Calculations on the (001) surface of SbAsS3 (space group Pnma) (ending in S over AsS) with r²SCAN+rVV10 yield an outward displacement of the outermost S atoms relative to the slab centre of 0.00 Å. Experiment gives RbCuZrS3 (Cmcm) a = 3.76 Å (single crystal, 293 K, single-crystal X-ray diffraction, on the paper's own axes). With PBE, we obtain for RbCuZrS3 (space group Cmcm) an a of 3.784 Å, a b of 14.960 Å and a lattice parameter c of 9.842 Å. With PET-OMat-S (machine-learned potential), we obtain for MoCo3Si5 (space group P3m1) a bulk modulus K of 159 GPa. With r²SCAN+rVV10, we obtain for CaPu2Te4 (space group I-42d) a cell volume per atom of 30.1 A^3/atom. Calculations on TiNbB3 (space group Cmcm) with r2SCAN (remark: metallic, and in good metals electrons carry most of the heat) yield a bulk-to-shear modulus ratio of 1.13, a speed of sound (longitudinal) of 9.89 km/s, a S-wave velocity V_S of 6.30 km/s, an average speed of sound of 6.92 km/s, a Θ_D of 967 K and a minimum phonon thermal conductivity of 2.8 W/m·K. Calculations on CuTe2Br (space group P21/c) with r²SCAN+rVV10 yield an elastic shear modulus of 12.1 GPa, a tensile modulus of 30.7 GPa, a Poisson's ratio of 0.27, a mass per unit volume of 5.74 g/cm3, a bulk modulus under hydrostatic loading of 20.9 GPa and a universal elastic anisotropy index of 1.9. Calculations on an YPtGe(100) slab (space group Pnma) (outermost layer half a layer of Y, subsurface Ge) with r2SCAN yield a specific surface energy of 1.54 J/m^2. Calculations on CaTh3As4 (space group Pm-3m) with r2SCAN yield a calculated energy band gap of 0.00 eV. Calculations on ThOI2 (space group R3m) with r²SCAN+D3(BJ)-ATM yield a cell volume per atom of 29.2 A^3/atom. Calculations on Pd2Zn3Al (space group C2/c) with r2SCAN yield a bandwidth of hyperbolic dispersion of 0.00 eV and a mean imaginary part of the interband dielectric function from 800 to 2500 nm of 31. Calculations on HfTaZn2 (space group P4/mmm) with PBEsol yield a bulk modulus K of 144 GPa. Calculations on ZnFeSnO4 (space group P4122) with r²SCAN+U yield a nearest-neighbour bond length d(Zn–O) of 1.98 Å, a nearest-neighbour bond length d(Sn–O) of 2.04 Å and a nearest-neighbour bond length d(Fe–O) of 2.11 Å. With r²SCAN+rVV10, we obtain for β-PbO (temperature: 300 K) a heat-carrier mean free path (median) of 21 nm, a v_median of heat-carrying phonons of 1.6 km/s and a median lifetime of heat-carrying phonons of 14 ps. With r2SCAN, we obtain for La8Cu7O19 (space group C2/c) a bulk-to-shear modulus ratio of 2.33, a speed of sound (longitudinal) of 5.75 km/s, a S-wave velocity V_S of 3.00 km/s, an average speed of sound of 3.36 km/s, a Θ_D of 425 K and a minimum phonon thermal conductivity of 1.2 W/m·K. With r²SCAN with HSE06 band edges, we obtain for a film of MoP on GaN(000-1) (remark: this method failed its lab check) a Schottky barrier height for electrons of -1.28 eV and a Schottky barrier height for holes of 4.43 eV. Calculations on Ta7Mo (space group C2/m) with PBEsol yield a N(E) within ~0.4 eV of E_F of 1.198 states/eV per atom. Measurements on AgGaSe2 (I-42d) find a band gap of 1.7 eV (optical absorption edge). Calculations on chalcopyrite AgGaSe2 with PBE yield a calculated energy band gap of 0.20 eV. Calculations on Na6BaI8 (space group Fm-3m) with r²SCAN+rVV10 yield a mean Bader basin volume V_Bader of Na of 10.4 Å3, a mean Bader basin volume V_Bader of Ba of 28.0 Å3 and a mean Bader basin volume V_Bader of I of 56.2 Å3. With r2SCAN, we obtain for TiTa2Mo (space group F-43m) a cell volume per atom of 16.9 A^3/atom. Calculations on conduction electrons in h-BN with r²SCAN + SOC yield a Seebeck coefficient α for a doping density of 1e+18/cm³ at 900 K of -746 μV K⁻¹, a Seebeck coefficient α for a doping density of 1e+19/cm³ at 900 K of -548 μV K⁻¹, a Seebeck coefficient α for a doping density of 1e+20/cm³ at 900 K of -351 μV K⁻¹ and a Seebeck coefficient α for a doping density of 1e+21/cm³ at 900 K of -167 μV K⁻¹. With r²SCAN + SOC, we obtain for electrons in Cs2RbBiF6 (space group Fm-3m) (remark: The electrons are so heavy that they may hop rather than move in bands, which the calculation assumes) a Seebeck coefficient α for a doping density of 1e+18/cm³ at 600 K of -793 μV K⁻¹, a Seebeck coefficient α for a doping density of 1e+19/cm³ at 600 K of -594 μV K⁻¹, a Seebeck coefficient α for a doping density of 1e+20/cm³ at 600 K of -395 μV K⁻¹ and a Seebeck coefficient α for a doping density of 1e+21/cm³ at 600 K of -187 μV K⁻¹. With r²SCAN+rVV10, we obtain for rock-salt NdN(100) on a tetragonal Ba2SnO4(001) substrate a W_sep of 0.56 J/m^2, a minimum atom–atom distance between film and substrate of 2.68 Å and an interfacial dipole shift of 1.46 eV. Calculations on La3MgC (space group C2/m) with r2SCAN yield a ΔH_f of -0.12 eV/atom. Calculations on Tl2NiGeO6 (space group C2/m) with r²SCAN+U yield an average electron effective mass of 0.21 m₀.